First-principles data

crystal & symmetry & experiment & functional & formation enthalpy [eV/atom] \\
\hline
tetragonal NaSbSe$_2$ & P4$_1$22, tetragonal & - & r²SCAN+rVV10 & -0.75 \\
orthorhombic PuCoC$_2$ & Amm2, orthorhombic & - & r2SCAN & -0.22 \\
trigonal LaMgCuP$_2$ & P3m1, trigonal & - & r2SCAN & -1.06 \\
rhombohedral Zn$_2$Al$_3$Sb$_3$Se$_2$ & R3m, rhombohedral & - & HSE06 & -0.49 \\
LiHg2Br5 & Cm & - & r²SCAN+rVV10 & -0.81 \\
tetragonal NaNi$_2$As$_2$ & I4/mmm, tetragonal & - & r2SCAN & -0.40 \\
Rb2LiCrI6 & P-3m1 & - & r2SCAN & -1.22 \\
PdAl & P213 & PdAl (phase not stated): formation enthalpy -39 kcal/mol (298 K) & PBE & -0.90 \\
cubic VFe$_3$ & Fm$\bar{3}$m, cubic & - & PBE & -0.13 \\
SrNiSi & P4/nmm & - & r²SCAN+rVV10 & -0.51 \\
cubic Rb$_2$LiFeCl$_6$ & Fm$\bar{3}$m, cubic & - & r²SCAN+U+rVV10 & -1.80 \\
InOCl & Pmmn & - & vdW-DF3-opt2 & -1.54 \\
AgIrF7 & Imma & - & PBE & -1.40 \\
tetragonal LiMn$_2$Ge$_2$ & I4/mmm, tetragonal & - & r2SCAN & -0.16 \\
orthorhombic UNSe & Cmce, orthorhombic & - & r2SCAN & -1.50 \\
hexagonal WSeTe & P6$_3$mc, hexagonal & - & PET-OMAD-S+D3(BJ) (machine-learned potential) & -0.29 \\
SrTeS3 & P212121 & - & r2SCAN & -0.98 \\
cubic Lu$_2$RuPd & Fm$\bar{3}$m, cubic & - & r2SCAN & -0.75 \\
CuFeS2 & P-1 & CuFeS2 (I-42d): formation enthalpy -193.6 kJ/mol (298.15 K) & r2SCAN & -0.47 \\
tetragonal KIrBi$_4$ & I4/mcm, tetragonal & - & r2SCAN & -0.12 \\
hexagonal Ta$_2$NbCN$_2$ & P$\bar{6}$m2, hexagonal & - & PBEsol & -1.01 \\
orthorhombic KNbWO$_6$ & Ima2, orthorhombic & - & HSE06 & -2.43 \\
orthorhombic LiNi$_2$MnO$_4$ & Cmce, orthorhombic & - & r²SCAN+U & -1.70 \\
cubic perovskite CsCaBr$_3$ & - & - & r2SCAN & -2.37 \\
tetragonal RbMn$_2$PSe & I4mm, tetragonal & - & r²SCAN+rVV10 & -0.92 \\
Sr7Ni2O12 & R32 & - & HSE06 & -2.00 \\
orthorhombic Fe$_2$BrF$_5$ & Cmmm, orthorhombic & - & r²SCAN+rVV10 & -2.27 \\
rhombohedral Ce$_4$Co$_3$Ir$_7$B$_4$ & R$\bar{3}$m, rhombohedral & - & r2SCAN & -0.66 \\
InSeI & R3m & - & r2SCAN & -0.65 \\
tetragonal NiBe$_2$ & I4/mmm, tetragonal & - & PBEsol & -0.33 \\
Hg2Ti5O12 & P-4 & - & PBE & -2.41 \\
BaTi3S6 & R-3 & - & LDA & -1.66 \\